Calculated properties

When hexagonal Ba3Sb2P (space group P-62m, no. 189) is calculated with r²SCAN+rVV10, the shear modulus is 16.7 GPa, the Young's modulus is 43.1 GPa, the Poisson ratio is 0.29, the density is 4.84 g/cm³, the hydrostatic bulk modulus is 34.1 GPa and the universal anisotropy index is 0.28. We ran r²SCAN+rVV10 on rhombohedral Ca2IrB (space group R3m, no. 160) and found that its density is 5.26 g/cm³, its energy above competing phases is 36 meV/atom, its cohesive energy is 5.00 eV/atom and its states at Fermi level is 0.55 per eV per atom. We ran DFT-HSE06 on trigonal KSrPuCl6 (space group P-31c, no. 163) and found that its calculated band gap is 3.70 eV. As measured, In2S3 (beta, tetragonal, I41/amd) has a band gap of 2.0 eV (single crystal, optical absorption). We ran DFT-PBEsol on corundum-type In2S3 and found that its calculated widest gap near the Fermi level is 0.454 eV and its calculated gap between filled and empty levels is 0.454 eV. We ran DFT-r2SCAN on orthorhombic Y2AuZn3 (space group Fmmm, no. 69) and found that its nearest neighbours (Zn–Zn) is 2.53 Å, its nearest neighbours (Au–Zn) is 2.63 Å, its nearest neighbours (Y–Zn) is 3.10 Å and its nearest neighbours (Y–Au) is 3.11 Å. We ran DFT-r2SCAN on triclinic Mg3Mo2O8(SeO3) (space group P-1, no. 2) and found that its hole mass (at 3° from a) is 10 m_e and its hole mass (at 3° from [01−1]) is 29 m_e. We ran DFT-r2SCAN on monoclinic Cu2AlSe2S (space group Cc, no. 9) and found that its resistivity times mean free path along worst axis is 37.4 ×10⁻¹⁶ Ω m². We ran DFT-r2SCAN on monoclinic Sc8IrZn2 (space group C2/m, no. 12) and found that its resistivity times mean free path along worst axis is 40.3 ×10⁻¹⁶ Ω m² and its spin polarisation of current is 17 %.